First-principles data

In2Te2BrCl [Pm]; optB86b-vdW; ρ: 4.87 g/cm3; formation energy with respect to competing phases: 27 meV per atom
molybdic anhydride (MoO3) [P4/nmm, no. 129]; r2SCAN; electronic dielectric permittivity ε_el (r2SCAN meta-GGA): 7.15; vs experiment: MoO3 (Pnma): electronic permittivity = 5.7
KLi2BO3 [Amm2, no. 38]; PBEsol; volume: 14.6 Å³/atom; vs experiment: KLi2BO3 (Pnma): volume = 11.82 Å³/atom (diffraction)
CaIF [P4/nmm]; rev-vdW-DF2; volume: 24.0 Å³/atom
Rb3TiCl4F2 [I4/mmm, no. 139]; r2SCAN+rVV10; site magnetic moment (max.): 0.63 μ_B; μ_0M: 0.00 T; lowest energy among non-FM spin configurations, referenced to FM: -1 meV per magnetic atom
MgNi2B2 [Cmmm, no. 65]; r2SCAN; ρ: 5.48 g/cm3; formation energy with respect to competing phases: 151 meV per atom; cohesive energy (E_coh): 4.88 eV/atom; density of states at the Fermi level: 0.25 per eV per atom
MoSn5Se2 [P-3m1, no. 164]; r2SCAN+rVV10, from the Fermi surface; ⟨ħω_p⟩: 6.34 eV
LiLaO2 [P4/nmm]; r2SCAN+rVV10; ρ: 5.70 g/cm3; formation energy with respect to competing phases: 228 meV per atom; cohesive energy (E_coh): 5.75 eV/atom
NdNiAl [Pnma, no. 62]; PBEsol; ρ: 6.80 g/cm3; density of states at the Fermi level: 0.50 per eV per atom
TiTaB4 [P6/mmm, no. 191]; PBE; formation energy per atom: -0.89 eV/atom
CsCl-type PdCu, uniaxial strain ∥ [110]: +1%; PBEsol; bulk resistivity at room temperature: 4.5 μΩ·cm; vs experiment: unstrained PdCu (Pm-3m): resistivity = 5.48 μΩ cm (polycrystal, 295 K, resistometry)
NpCoB4 [P6/mmm, no. 191]; r2SCAN; ρ: 10.23 g/cm3; formation energy with respect to competing phases: 230 meV per atom; cohesive energy (E_coh): 5.95 eV/atom; density of states at the Fermi level: 0.47 per eV per atom